Calculated properties

Formula	Symmetry	Case	Functional	Result	observed
GaCuS₂	P3m1	-	LAK	mean atomic volume 17.7 Å³ per atom	GaCuS2 (I-42d): volume 18.75 Å³/atom (diffraction)
Mg(CN)₂	P4̄3m	-	DFT-r2SCAN	density ρ 1.07 g cm⁻³; energy relative to competing phases 458 meV per atom; cohesive energy per atom 5.45 eV atom⁻¹	-
MgZnO2	R-3m	+1.6% uniaxial strain along [1-100], other dimensions held	DFT-PBEsol	lowest q = 0 optical phonon frequency ν_opt (minus sign if imaginary) 151.0 cm-1	-
Mg3Cr2Si3O12	Ia-3d	-	r2SCAN+U	magnetic moment per atom 0.00 μ_B/atom	-
rhombohedral KNbO3	R3m	-2.25% biaxial strain in the (0001) plane, other dimensions held	HSE06@PBE	calculated minimum direct energy gap 4.500 eV	-
BN	F4̄3m	-3% uniaxial deformation along [110], cell otherwise fixed	DFT-PBEsol	average nearest-neighbor distance 1.534 Å; shortest N nearest-neighbour distance 1.534 Å; longest N–X distance (X = first-shell neighbor) 1.559 Å	-
TiAu2Zn	P4/mmm	-	DFT-r2SCAN	magnetic moment per atom 0.27 μ_B/atom	-
Ni₂O₃	Pbcn	-	DFT-PBE	shear modulus G 70 GPa; Young modulus 189 GPa	-
CdCN₂	R3̄m	-	DFT-HSE06	calculated energy band gap 3.63 eV	-
TaNbWSe₄S₂	Cm	2D form, 2 layers thick	PBE+D3(BJ)	cleavage energy E_cl 0.60 J m⁻²	-
RbNa₂CoO₂	I4/mmm	-	DFT-r2SCAN	formation energy from the elements -1.24 eV atom⁻¹	-
CsCl-type LaIn	Pm-3m	-	DFT-PBEsol	calculated energy band gap 0.00 eV	-
YSF	P-62m	-	DFT-r2SCAN	formation energy from the elements -3.31 eV atom⁻¹	-
WN₂H	R3m	-	DFT-r2SCAN	magnetic moment per atom 0.00 μ_B/atom	-
SrAuZn	Pnma	-	r2SCAN+rVV10, for the best-conducting or the mean polarisation	ħω_p of the lowest plasmon (most conductive polarisation or polarisation average) 8.41 eV	-
ZrSnS₂Se₂	-	2D form, +1.2% in-plane biaxial strain	SevenNet-l3i5 (machine-learned potential)	E_strain 2.348 meV per atom; average in-plane stress σ_2D (+ tensile, − compressive) 0.741 N/m	-